Computed values

When Sc2SiAs in Cmcm is calculated with r²SCAN, the shear modulus is 62.0 GPa, the Young's modulus is 153 GPa, the Poisson ratio is 0.23, the density is 4.12 g/cm³, the hydrostatic bulk modulus is 94.4 GPa and the universal anisotropy index is 0.60.
We ran r²SCAN on Fe2ZnGa in P4/mmm and found that its shear modulus is 43.3 GPa, its Young's modulus is 118 GPa, its Poisson ratio is 0.36, its density is 8.02 g/cm³, its hydrostatic bulk modulus is 139 GPa and its universal anisotropy index is 14.
When Na3Fe2CoAs3 in Pmmn is calculated with r²SCAN, the shear modulus is 30 GPa and the Young's modulus is 74 GPa.
When CsVI3 in P63/mmc is calculated with r²SCAN+U+rVV10, the shear modulus is 6.5 GPa, the Young's modulus is 17.2 GPa, the Poisson ratio is 0.33, the density is 4.87 g/cm³, the hydrostatic bulk modulus is 16.4 GPa and the universal anisotropy index is 3.7.
When (C6H8N2)(C6I2F4) in P-1 is calculated with r²SCAN+rVV10, the shear modulus is 6.3 GPa, the Young's modulus is 16.4 GPa, the Poisson ratio is 0.31, the density is 2.49 g/cm³, the hydrostatic bulk modulus is 12.3 GPa and the universal anisotropy index is 7.0.
When Sc4Rh3Ir in I4/mmm is calculated with r²SCAN, the shear modulus is 64.8 GPa, the Young's modulus is 171 GPa, the Poisson ratio is 0.32, the density is 8.54 g/cm³, the hydrostatic bulk modulus is 158 GPa and the universal anisotropy index is 0.00.
When ScIn3O6 in R3 is calculated with r²SCAN, the shear modulus is 72 GPa and the Young's modulus is 190 GPa.
We ran r²SCAN on CaHf2N3 in C2/m and found that its shear modulus is 166 GPa and its Young's modulus is 396 GPa.
When Zn5Cr2N7 in Cc is calculated with r²SCAN, the shear modulus is 67 GPa and the Young's modulus is 177 GPa.
When ThMn26Co27 in Pm-3m is calculated with r²SCAN, the shear modulus is 113 GPa and the Young's modulus is 285 GPa.
We ran r²SCAN on double perovskite Ba2CaIrO6 and found that its shear modulus is 66 GPa and its Young's modulus is 168 GPa.
When Ir4Si5 in P21/m is calculated with r²SCAN, the shear modulus is 107 GPa, the Young's modulus is 276 GPa, the Poisson ratio is 0.29, the density is 11.6 g/cm³, the hydrostatic bulk modulus is 218 GPa and the universal anisotropy index is 0.22.
When UOs3B2 in P6/mmm is calculated with r²SCAN, the shear modulus is 166 GPa, the Young's modulus is 420 GPa, the Poisson ratio is 0.26, the density is 17.5 g/cm³, the hydrostatic bulk modulus is 294 GPa and the universal anisotropy index is 0.01.
We ran r²SCAN on Ruddlesden–Popper Li2SrTa2O7 in Cmcm and found that its shear modulus is 90.1 GPa, its Young's modulus is 219 GPa, its Poisson ratio is 0.22, its density is 6.78 g/cm³, its hydrostatic bulk modulus is 111 GPa and its universal anisotropy index is 0.95.
When Ba2Mg2As2O in C2/m is calculated with r²SCAN, the shear modulus is 33.9 GPa, the Young's modulus is 83.5 GPa, the Poisson ratio is 0.23, the density is 4.79 g/cm³, the hydrostatic bulk modulus is 50.8 GPa and the universal anisotropy index is 0.43.
When ZrGeSeS3 in Cmc21 is calculated with r²SCAN+rVV10, the shear modulus is 21.4 GPa, the Young's modulus is 52.4 GPa, the Poisson ratio is 0.23, the density is 4.18 g/cm³, the hydrostatic bulk modulus is 27.7 GPa and the universal anisotropy index is 2.0.
When YCrOSe2 in C2/m is calculated with r²SCAN, the shear modulus is 54.0 GPa, the Young's modulus is 137 GPa, the Poisson ratio is 0.27, the density is 5.94 g/cm³, the hydrostatic bulk modulus is 100 GPa and the universal anisotropy index is 0.37.
We ran r²SCAN on Co6NiRh in P-6m2 and found that its shear modulus is 88.7 GPa, its Young's modulus is 236 GPa, its Poisson ratio is 0.33, its density is 9.59 g/cm³, its hydrostatic bulk modulus is 228 GPa and its universal anisotropy index is 0.36.
We ran r²SCAN on henmilite Ca2Cu[B(OH)4]2(OH)4 in P-1 and found that its shear modulus is 27.6 GPa, its Young's modulus is 69.1 GPa, its Poisson ratio is 0.25, its density is 2.57 g/cm³, its hydrostatic bulk modulus is 45.8 GPa and its universal anisotropy index is 0.29. In experiments on Ca2Cu(OH)4(B(OH)4)2 (henmilite, P-1), the density is 2.53 g/cm³.
We ran r²SCAN+rVV10 on La6GeSb2 in Amm2 and found that its shear modulus is 26.5 GPa, its Young's modulus is 67.7 GPa, its Poisson ratio is 0.28, its density is 6.63 g/cm³, its hydrostatic bulk modulus is 50.2 GPa and its universal anisotropy index is 0.18.
When InF3 in Pm-3m is calculated with r²SCAN, the shear modulus is 37.2 GPa, the Young's modulus is 98.9 GPa, the Poisson ratio is 0.33, the density is 4.03 g/cm³, the hydrostatic bulk modulus is 97.0 GPa and the universal anisotropy index is 6.6. In experiments on InF3 (hexagonal, R-3c), the density is 4.39 g/cm³ (298 K).
When LuCl2 in P63/mmc is calculated with r²SCAN+D4, the shear modulus is 15 GPa and the Young's modulus is 37 GPa.
When ZrFe15Pt40 in P1 is calculated with r²SCAN, the shear modulus is 67 GPa and the Young's modulus is 182 GPa.
We ran r²SCAN on LaTa2Ru2 in I4/mmm and found that its shear modulus is 34.5 GPa, its Young's modulus is 95.9 GPa, its Poisson ratio is 0.39, its density is 11.2 g/cm³, its hydrostatic bulk modulus is 141 GPa and its universal anisotropy index is 0.81.
When Er8Os5Cu3 in P4/mmm is calculated with r²SCAN, the shear modulus is 57 GPa and the Young's modulus is 149 GPa.
When NiAs-type BeTe in P63/mmc is calculated with r²SCAN, the shear modulus is 14.6 GPa, the Young's modulus is 41.0 GPa, the Poisson ratio is 0.40, the density is 5.84 g/cm³, the hydrostatic bulk modulus is 69.2 GPa and the universal anisotropy index is 8.1. Experiment gives BeTe (F-43m) a density of 5.09 g/cm³. Experiment gives BeTe (zinc blende (B3), F-43m) a bulk modulus of 66.8 GPa (powder, 300 K).
When Cu5Ge2Se7 in C2 is calculated with r²SCAN, the shear modulus is 28.1 GPa, the Young's modulus is 74.5 GPa, the Poisson ratio is 0.32, the density is 5.67 g/cm³, the hydrostatic bulk modulus is 70.3 GPa and the universal anisotropy index is 0.81.
We ran r²SCAN on LuPtAl in Pnma and found that its shear modulus is 43.7 GPa, its Young's modulus is 118 GPa, its Poisson ratio is 0.35, its density is 11.7 g/cm³, its hydrostatic bulk modulus is 130 GPa and its universal anisotropy index is 0.94.
When VPd6Pt2 in Fmmm is calculated with r²SCAN, the shear modulus is 67.5 GPa, the Young's modulus is 183 GPa, the Poisson ratio is 0.36, the density is 13.5 g/cm³, the hydrostatic bulk modulus is 210 GPa and the universal anisotropy index is 1.2.
We ran r²SCAN+rVV10 on La2ZnSnBi3 in P-4m2 and found that its shear modulus is 30.1 GPa, its Young's modulus is 76.7 GPa, its Poisson ratio is 0.27, its density is 8.66 g/cm³, its hydrostatic bulk modulus is 55.0 GPa and its universal anisotropy index is 0.60.
We ran r²SCAN on AlF3 in P4/nmm and found that its shear modulus is 77.7 GPa, its Young's modulus is 191 GPa, its Poisson ratio is 0.23, its density is 2.98 g/cm³, its hydrostatic bulk modulus is 118 GPa and its universal anisotropy index is 0.02. Experiment gives AlF3 (R-3c) a bulk modulus of 53.06 GPa (powder, 295 K, diamond-anvil X-ray diffraction). Experiment gives AlF3 (trigonal, R-3c) a density of 3.1 g/cm³.
We ran r²SCAN on HfNbP in Pnma and found that its shear modulus is 108 GPa, its Young's modulus is 271 GPa, its Poisson ratio is 0.26, its density is 10 g/cm³, its hydrostatic bulk modulus is 186 GPa and its universal anisotropy index is 0.33.